Simulation summary

Task: estimate the r²SCAN result for triclinic Be2Ge2PSbAs2 (P1) (P1 ordered phase, 67% dissimilar pairs).
Answer: density 4.724 g/cm³ and mean distance to the nearest neighbour 2.272 Å

Q: What does r2SCAN+SOC give for monoclinic KRb5Cu2Br4 (C2/m)?
A: The calculated smallest direct gap is 2.513 eV.

Q: What does PBEsol give for rhombohedral YGaCO (R-3m) (uniaxial [1-100] strain of -1.5%)?
A: The lowest optical phonon at the zone centre (negative if imaginary) is 87.50 cm⁻¹, the mean electronic relative permittivity is 8.312 and the long-wavelength refractive index (mean over directions) is 2.883.

Q: What does r2SCAN+U give for rhombohedral K2NaVF6 (R-3m)?
A: The mean spins with what they induce (V) is 2 μB.

Task: estimate the r²SCAN result for La3Mg3Pt2Cu (P-62m).
Answer: width of hyperbolic range 0.00 eV and mean interband ε2 from 800 to 2500 nm 41

Task: estimate the r²SCAN result for monoclinic Y2Pt2Ga3 (C2/m).
Answer: field gradient Vzz (Y) -4.37 ×10²¹ V/m² and field gradient's asymmetry (Y) 0.53

Q: What does r²SCAN give for tetragonal Mn3FeIr12 (P4/mmm)?
A: The states at the Fermi level is 0.89 per eV per atom.

When KBiSe2 (R-3m) is measured, the band gap is 1.09 eV (powder, diffuse reflectance).
Q: What does HSE06 give for KBiSe2 (R-3m)?
A: The calculated band gap is 1.75 eV.

Task: estimate the r²SCAN result for β-PdZn (P4/mmm).
Answer: mean interband ε2 from 800 to 2500 nm 14

Task: estimate the r2SCAN+rVV10 result for LiSn2Br6 (Pnnm).
Answer: electrons per atom (filled shells, Sn 5s) 1.8, band centre from the Fermi level (filled shells, Sn 5s) -5.70 eV, electrons per atom (filled shells, Sn 5p) 1.6, electrons per atom (filled shells, Br 4p) 5.4 and band centre from the Fermi level (filled shells, Br 4p) -2.77 eV

Task: estimate the r²SCAN result for trigonal Y2RhPt3In2 (P3m1).
Answer: shear modulus 42.5 GPa, Young's modulus 115 GPa, Poisson ratio 0.36, density 11.4 g/cm³, hydrostatic bulk modulus 132 GPa and universal anisotropy index 0.09

Q: What does r²SCAN give for FeNi2 (I41/amd)?
A: The colour CIELAB (L*) is 84, the colour CIELAB (a*) is -1, the colour CIELAB (b*) is 1 and the colour CIELAB (C*) is 1.

Task: estimate the r²SCAN result for SrAg3As2 (C2/m).
Answer: energy of formation -0.45 eV/atom

Task: estimate the r2SCAN+rVV10 result for rhombohedral InGaSe2 (R3m).
Answer: shear modulus 18 GPa and Young's modulus 45 GPa

Q: What does r²SCAN give for trigonal Ag2Hf(PO4)2 (P-3)?
A: The electron Frohlich coupling is 3.58, the electron polaron binding is 165 meV, the electron polaron mass is 1.3 m_e and the mean longitudinal polar phonon is 44 meV.

Task: estimate the r²SCAN result for monoclinic Sr2Ti6O11N2 (Cm).
Answer: energy above hull 41 meV/atom, cohesive energy 6.53 eV/atom and density 4.22 g/cm³

Q: What does r²SCAN give for hexagonal CmHPo (P-6m2)?
A: The calculated least direct gap is 1.90 eV.

Task: estimate the PBEsol result for orthorhombic B3N2P (C222) (1.5 GPa).
Answer: volume 7.6 Å³/atom

Q: What does HSE06 give for anti-K2NiF4-type Ca4As2O?
A: The calculated band gap is 1.94 eV.

Q: What does r²SCAN give for hexagonal Ca2Zn6Ge3 (P-62m)?
A: The resistivity at 300 K (a) is 110 μΩ cm and the resistivity at 300 K (c) is 30 μΩ cm.

Task: estimate the r²SCAN result for monoclinic LaPO4 (P21/c) (absolute temperature 300 K).
Answer: frequency below which heat is carried (50%) 63 cm-1 and frequency below which heat is carried (90%) 194 cm-1

Q: What does HSE06 give for trigonal Li2Ta2O3F6 (P3121)?
A: The calculated band gap is 5.50 eV.

Task: estimate the r2SCAN+U shifted to the HSE06 gap result for cubic Ra2FeSbO6 (Fm-3m).
Answer: refractive index at long wavelengths 2.15, electronic permittivity 4.61, refractive index at 589 nm 2.24, Abbe number 15, onset of direct absorption at 1 per μm 3.45 eV and calculated onset above band gap 0.25 eV

Q: What does r2SCAN+rVV10 give for tetragonal Ni11Ge2Te4 (P4mm)?
A: The nearest neighbours (Ni–Ge) is 2.46 Å, the nearest neighbours (Ni–Ni) is 2.46 Å and the nearest neighbours (Ni–Te) is 2.47 Å.

Q: What does r²SCAN give for trigonal Ca3Cu2Zn2As4 (P-3m1)?
A: The rms displacement along one axis at 298 K (Ca) is 0.095 Å, the rms displacement along one axis at 298 K (Cu) is 0.097 Å, the rms displacement along one axis at 298 K (Zn) is 0.105 Å and the rms displacement along one axis at 298 K (As) is 0.087 Å.

Q: What does r2SCAN+rVV10 give for Rb2TlCdBr6 (P21/c)?
A: The resistivity times mean free path along worst axis is 83.0 ×10⁻¹⁶ Ω m².

Task: estimate the r²SCAN result for tetragonal ZrTiPd2Cu2In2 (P-4m2).
Answer: states at the Fermi level per eV per atom of its element (Zr 4d) 0.85, states at the Fermi level per eV per atom of its element (Ti 3d) 1.15, states at the Fermi level per eV per atom of its element (Pd 4d) 0.16, states at the Fermi level per eV per atom of its element (Cu 3d) 0.14, states at the Fermi level per eV per atom of its element (In 5s) 0.014 and states at the Fermi level per eV per atom of its element (In 5p) 0.24

Q: What does r2SCAN+D3(BJ)-ATM give for cubic Al5S8 (0 0 1) (F-43m) (14.7 Å thin film)?
A: The surface energy is 0.30 J/m2.

Q: What does r²SCAN give for Y2MgZn (P4/mmm)?
A: The hydrostatic bulk modulus is 50.6 GPa.

Q: What does r²SCAN give for rhombohedral Y6B (R-3)?
A: The energy of formation is -0.02 eV/atom.

Q: What does r2SCAN+U+rVV10 shifted to the HSE06 gap give for triclinic K2MnGeCl6 (P-1)?
A: The refractive index at 589 nm (at 35° from a) is 1.96, the refractive index at 589 nm (at 32° from b) is 1.96 and the refractive index at 589 nm (at 54° from c) is 1.99.

Q: What does r²SCAN give for LaNiRuAs2 (P4/nmm)?
A: The elastic constant (C11) is 210 GPa, the elastic constant (C12) is 118 GPa, the elastic constant (C13) is 92.7 GPa, the elastic constant (C33) is 213 GPa, the elastic constant (C44) is 80.0 GPa and the elastic constant (C66) is 74.0 GPa.